Calculated properties

## Hf4ZnSnC2 in P-6m2, hexagonal
r²SCAN results
E_above_hull: 52 meV per atom
atomization energy per atom: 6.41 eV/atom
D(EF): 0.29 per eV per atom
γ_band: 5.52 mJ/(mol K²)
mass per unit volume: 11.38 g/cc
energy of formation including the spin-orbit interaction: -0.732 eV/atom

## Mn3Fe4 in I4/mmm
r²SCAN results
E_above_hull: 62 meV per atom
atomization energy per atom: 3.99 eV/atom
D(EF): 0.75 per eV per atom
γ_band: 12.32 mJ/(mol K²)
mass per unit volume: 7.29 g/cc

## MoRh4Pt7 in P-1, triclinic
r²SCAN results
E_above_hull: 43 meV per atom
atomization energy per atom: 5.72 eV/atom
D(EF): 1.28 per eV per atom
γ_band: 36.2 mJ/(mol K²)
mass per unit volume: 17.59 g/cc
energy of formation including the spin-orbit interaction: -0.127 eV/atom

## La2Pd4CuSi3 in P-4m2
r²SCAN results
E_above_hull: 14 meV per atom
atomization energy per atom: 5.06 eV/atom
D(EF): 0.50 per eV per atom
γ_band: 11.7 mJ/(mol K²)
mass per unit volume: 7.70 g/cc

## WFe14Ge in Cmmm
r²SCAN results
E_above_hull: 62 meV per atom
atomization energy per atom: 4.79 eV/atom
D(EF): 0.59 per eV per atom
γ_band: 22.2 mJ/(mol K²)
mass per unit volume: 8.95 g/cc
energy of formation including the spin-orbit interaction: 0.030 eV/atom

## CaTlN in P4/nmm, tetragonal
PBEsol results
lowest zone-centre optic mode frequency (negative when imaginary): 77.08 cm^-1
coefficient of linear expansion at room temperature averaged over the three principal axes: 16.23 ppm/K
Gruneisen gamma at room temperature: 1.613
Cp at room temperature: 69.27 J/(mol K)
standard entropy at 298.15 K: 97.98 J/(mol K)

## CrIr3 in Pm-3m, cubic, under biaxial strain of +0.75% in the (110) plane
PBEsol+DMFT results
electronic specific-heat coefficient γ: 18.412 mJ/(mol K²)

## PtRhIn4 in Pmmn, orthorhombic, (2,2) superlattice
PBEsol+DMFT results
electronic specific-heat coefficient γ: 5.058 mJ/(mol K²)

## Sc5Ru4Ir in P4/mmm
r²SCAN results
E_above_hull: 10 meV per atom
atomization energy per atom: 5.93 eV/atom
D(EF): 0.59 per eV per atom
γ_band: 14.0 mJ/(mol K²)
mass per unit volume: 8.36 g/cc
energy of formation including the spin-orbit interaction: -0.679 eV/atom

## AgZnF3 in R-3, rhombohedral
r²SCAN results
S_vib(50 K): 23.0 J/(mol K)
S_vib(100 K): 57.5 J/(mol K)
S_vib(200 K): 116.5 J/(mol K)
S_vib(298 K): 159.0 J/(mol K)
S_vib(600 K): 241.0 J/(mol K)
S_vib(1000 K): 304.0 J/(mol K)

## zinc-blende BP in F-43m
r²SCAN results
average atomic volume at room temperature: 11.79 Å^3/atom
crystal density (300 K): 2.94 g/cc
B_static: 170 GPa
bulk modulus K at T = 0 K: 165 GPa
bulk modulus K at room temperature: 165 GPa
Cp(300 K): 29.2 J/(mol K)
lab value: volume 11.77 Å³/atom (diffraction), density 2.97 g/cm³ (cubic), bulk modulus 173 GPa, heat capacity 30.25 J/(mol K) (zincblende, 298.15 K)

## Mn4PAs3 in Pm, monoclinic, +3.6% strain applied along the [001] axis
PBEsol+DMFT results
electronic specific-heat coefficient γ: 73.408 mJ/(mol K²)

## Ca2Cu2AsP in P-6m2, hexagonal
r²SCAN results
E_above_hull: 8 meV per atom
atomization energy per atom: 4.00 eV/atom
D(EF): 0.02 per eV per atom
γ_band: 0.30 mJ/(mol K²)
mass per unit volume: 4.54 g/cc

## PdAu2 in I4/mmm, tetragonal
r²SCAN results
E_above_hull: 18 meV per atom
atomization energy per atom: 3.74 eV/atom
D(EF): 0.37 per eV per atom
γ_band: 2.64 mJ/(mol K²)
mass per unit volume: 16.67 g/cc
energy of formation including the spin-orbit interaction: -0.093 eV/atom

## CaScO(BO3) in Pnma, orthorhombic
r²SCAN results
CV,m at 50 K: 12.6 J/(mol K)
CV,m at 100 K: 44.1 J/(mol K)
CV,m at 200 K: 92.4 J/(mol K)
CV,m at 298 K: 119.0 J/(mol K)
CV,m at 600 K: 152.6 J/(mol K)
CV,m at 1000 K: 165.2 J/(mol K)

## CsVSe2 in C2/c, monoclinic, (100) facet, 10.5 Å thick
PBEsol+DMFT results
electronic specific-heat coefficient γ: 61.76 mJ/(mol K²)

## CaScZn17 in R3m
r²SCAN results
E_above_hull: 19 meV per atom
atomization energy per atom: 1.84 eV/atom
D(EF): 0.24 per eV per atom
γ_band: 10.8 mJ/(mol K²)
mass per unit volume: 6.83 g/cc

## Mg3Si2O5(OH)4 in P63cm
r²SCAN+rVV10 results
CV,m at 50 K: 16 J/(mol K)
CV,m at 100 K: 72 J/(mol K)
CV,m at 200 K: 191 J/(mol K)
CV,m at 298 K: 268 J/(mol K)
CV,m at 600 K: 364 J/(mol K)
CV,m at 1000 K: 400 J/(mol K)
lab value: Mg3Si2O5(OH)4 (chrysotile): heat capacity 273.68 J/(mol K) (298 K)

## V2W2Al in C2/m, monoclinic
r²SCAN results
atomization energy per atom: 5.89 eV/atom
D(EF): 0.57 per eV per atom
γ_band: 6.75 mJ/(mol K²)
mass per unit volume: 11.2 g/cc
energy of formation including the spin-orbit interaction: -0.103 eV/atom

## non-crystalline Si22C57H21 (at.%, density 2.175 g/cm³)
r²SCAN+rVV10 results
remark: a learned potential made the glass
S_vib(300 K): 1.030 k_B per atom
zero point energy EZP: 161 meV per atom

## CoRu5Sn6 in C2/m, monoclinic
PBEsol+DMFT results
electronic specific-heat coefficient γ: 81.07 mJ/(mol K²)

## Li2Sn2Te3 in R-3m, rhombohedral, element: Sn
a learned potential, harmonic, on a structure that the potential relaxed and DFT didn't results
upper-to-lower edge frequency ratio of the lowest phonon band gap (machine-learning potential, 1 if no gap): 1.86
ZPE (MLIP): 25.4 meV per atom
vibrational entropy at 298 K from a machine-learning potential: 296.8 J/(mol K)
average vibrational frequency of Sn from a machine-learning potential: 71 cm^-1
single-axis rms vibrational amplitude of tin at 298 K with a machine learning interatomic potential: 0.144 Å

## MgNi3S4 in P-43m, cubic
PBEsol+DMFT results
electronic specific-heat coefficient γ: 19.248 mJ/(mol K²)

## WRu4NiAl2 in R-3m, rhombohedral, under biaxial strain of +1.2% in the (10-10) plane
PBEsol+DMFT results
electronic specific-heat coefficient γ: 16.632 mJ/(mol K²)